Calculated properties

H as an interstitial at the interface of In0.25Ga0.75N on GaN(0001), 2.85×10¹⁴ per cm²
functional: r2SCAN
energy relative to the main interface site (as an interstitial, in the interior of GaN): 0.57 eV
energy relative to the main interface site (as an interstitial, in the interface): 0.00 eV
energy relative to the main interface site (as an interstitial, in the interior of In0.25Ga0.75N): 0.04 eV

CsCuO (space group Cmcm), temp. 300 K
functional: r2SCAN+rVV10
cubic forces at classical thermal displacements percent of harmonic: 24
four phonon percent of heat carrying phonons scattering: 18
tunnelling percent of conductivity: 7

chalcopyrite CdSiSb₂, interstitial Si, at the allowed chemical potentials that minimize its formation energy
functional: r2SCAN+rVV10 with HSE06 band edges
formation energy with Fermi level at valence band top (charge +3): 3.17 eV
formation energy with Fermi level at valence band top (charge +2): 2.33 eV
formation energy with Fermi level at valence band top (charge +1): 2.69 eV
formation energy with Fermi level at valence band top (charge 0): 2.77 eV
formation energy with Fermi level at valence band top (charge -1): 3.51 eV
formation energy with Fermi level at valence band top (charge -2): 4.25 eV

MnFe₄Al₃ (space group P4/mmm)
functional: r2SCAN
reflectance (450 nm): 51 %
reflectance (550 nm): 55 %
reflectance (633 nm): 56 %
reflectance (650 nm): 56 %

MgAu₂Al (space group P4/mmm)
functional: r2SCAN
shear modulus: 32.6 GPa
Young's modulus: 89.6 GPa
Poisson ratio: 0.37
density: 11.1 g/cm³
hydrostatic bulk modulus: 116 GPa
universal anisotropy index: 2.6

Na3Tl3VCl8 (space group R-3m)
functional: r2SCAN+U+rVV10
net moment: 0.20 μB per atom

Tm₅Mg₂₄ (space group I-43m)
functional: r2SCAN
bulk modulus: 43 GPa

YbPdAl(001) (space group Pnma), Yb-terminated, with Pd beneath
functional: r2SCAN
surface energy: 1.32 J/m²

Mn₂GeSe₄ (space group I-42m), -2.4% axial strain in the [001] direction
functional: r2SCAN
remark: doubtful: it relaxed to a cell whose proportions differ from the given one's by over 8%
hole mass (harmonic mean over directions): 1.774 m_e
largest spin moment on one atom: 4.355 μB
orbital moment of the most magnetic element: 0.007 μB
energy relative to the unstrained cell: 0.754 meV/atom
uniaxial stress, positive in tension: -0.378 GPa

B2 AuMg, biaxially strained by +1.5% in the (001) plane
functional: WC
volume: 17.8 Å³ per atom
experiment: unstrained AuMg (Pm-3m): volume = 17.31 Å³/atom (diffraction)

RuCuAl₃(110) (space group I4mm), 8.8-Å-thick slab
functional: PBEsol
work function: 4.52 eV

ZnMnO₃ (space group C2/m)
functional: r2SCAN with spin–orbit coupling
magnetic anisotropy constant: 0.081 MJ/m³
magnetic anisotropy energy: 0.026 meV per magnetic atom

SrYInBr₆ (space group P-31c)
functional: r2SCAN+rVV10 shifted to the HSE06 gap
refractive index at 589 nm (across c): 1.96
refractive index at 589 nm (along c): 1.94

Rb₃Pr₂PmO₆ (space group C2/m)
functional: r2SCAN shifted to the HSE06 gap
remark: 4f levels left out
onset of direct absorption at 1 per μm: 4.88 eV
calculated onset above band gap: 0.06 eV
onset of direct absorption at 10 per μm: 5.28 eV
direct absorption at 589 nm: 0.00 per μm
efficiency of an ideal solar cell 0.5 μm thick by direct absorption: 0.0 %

CsTm(SeO₃)Cl₂ (space group P2₁/c)
functional: r2SCAN
mean electron mass: 5.30 electron masses

monazite-type BiPO4 (space group P21/c)
functional: r2SCAN shifted to the HSE06 gap with spin–orbit coupling
refractive index at long wavelengths: 2.05
electronic permittivity: 4.19
refractive index at 589 nm: 2.10
birefringence at long wavelengths: 0.044
birefringence at 589 nm: 0.046
Abbe number: 28